DFT results

triclinic AgCuSSe3SiSr (P1) | r²SCAN | electron effective mass m*: 0.24 m₀
T′-phase CuNd2O4 | r²SCAN+D3 (remark: 4f moments left out) | m_spin(Cu): 0.48 μ_B [experiment: ordered moment 0.4 μB (single crystal, for Cu, 78 K, neutron diffraction)]
loellingite As2Fe, at T = 600 K | r²SCAN | phonon frequency below which 50% of the heat is carried: 126 cm⁻¹ | phonon frequency below which 90% of the heat is carried: 228 cm⁻¹
triclinic Rh3Se4 (P-1) | r²SCAN | average QTAIM charge of Rh: 0.26 e | average QTAIM charge of Se: -0.19 e